Simulation summary

- Y4InSe6 (space group Cmcm, orthorhombic): r2SCAN+rVV10 volume 26.8 Å³/atom
- Bi12GeO20 (space group I23, cubic): DFT-PBE volume 16.7 Å³/atom [experiment: volume 15.82 Å³/atom (diffraction)]
- MgCdCu (space group P4/nmm): PET-MAD-S 1.6 (machine-learned potential) volume 17.3 Å³/atom
- CsNaO (space group P4/nmm, tetragonal): TPSS volume 24.0 Å³/atom
- LaMg9Rh2 (space group I41/amd): DFT-r2SCAN volume 21.1 Å³/atom
- MgSb2F8 (space group C2/m, monoclinic): r2SCAN+rVV10 volume 14.5 Å³/atom
- FeMn3B2 (space group Fmm2, orthorhombic): DFT-PBEsol volume 8.4 Å³/atom
- K2Mn3Po4 (space group Ibam, orthorhombic): r2SCAN+rVV10 volume 33.6 Å³/atom
- Fr2NbSeBr5 (space group I4mm, tetragonal): DFT-r2SCAN volume 37.1 Å³/atom
- Be2Zn2STe3 (space group Pm): PET-OMat-S (machine-learned potential) volume 23.7 Å³/atom
- BaHfSe3 (space group Cmcm): MACE-MPA-0 (machine-learned potential) volume 30.1 Å³/atom
- W15Sn2Bi3 (space group P4/mmm, tetragonal): r2SCAN+rVV10 volume 19.4 Å³/atom
- monoclinic germanium arsenide: rev-vdW-DF2 volume 23.7 Å³/atom
- Na2BeGeSe3S (space group P1), -1.5% biaxial strain in the (001) plane: DFT-PBEsol volume 22.4 Å³/atom
- BaCaPd3PtTl2In2 (space group Pm, monoclinic): DFT-PBEsol volume 23.6 Å³/atom
- LaGe (space group Pnma): DFT-r2SCAN volume 27.0 Å³/atom [experiment: LaGe (Cmcm): volume 26.46 Å³/atom (diffraction)]
- Hf3Nb3Pt2 (space group Pmm2, orthorhombic), uniaxial [010] strain of -1.5%: PET-OMAD-S (machine-learned potential) volume 17.8 Å³/atom
- In3Ga2P3Sb2 (space group R3m, rhombohedral): DFT-HSE06 volume 27.0 Å³/atom
- CdSbAsO6 (space group P-31c, trigonal): DFT-r2SCAN volume 11.9 Å³/atom
- LiRu2O6 (space group P42/mnm): DFT-r2SCAN volume 10.4 Å³/atom
- Hf4RhCu (space group Cmmm, orthorhombic): DFT (LDA) volume 17.6 Å³/atom
- Ca2Ni7 (space group R-3m, rhombohedral): DFT-r2SCAN volume 13.9 Å³/atom
- Y2Ni3Si5 (space group Ibam, orthorhombic): DFT-r2SCAN volume 14.9 Å³/atom
- NaLi6SbO6 (space group R-3m, rhombohedral): DFT-r2SCAN volume 9.8 Å³/atom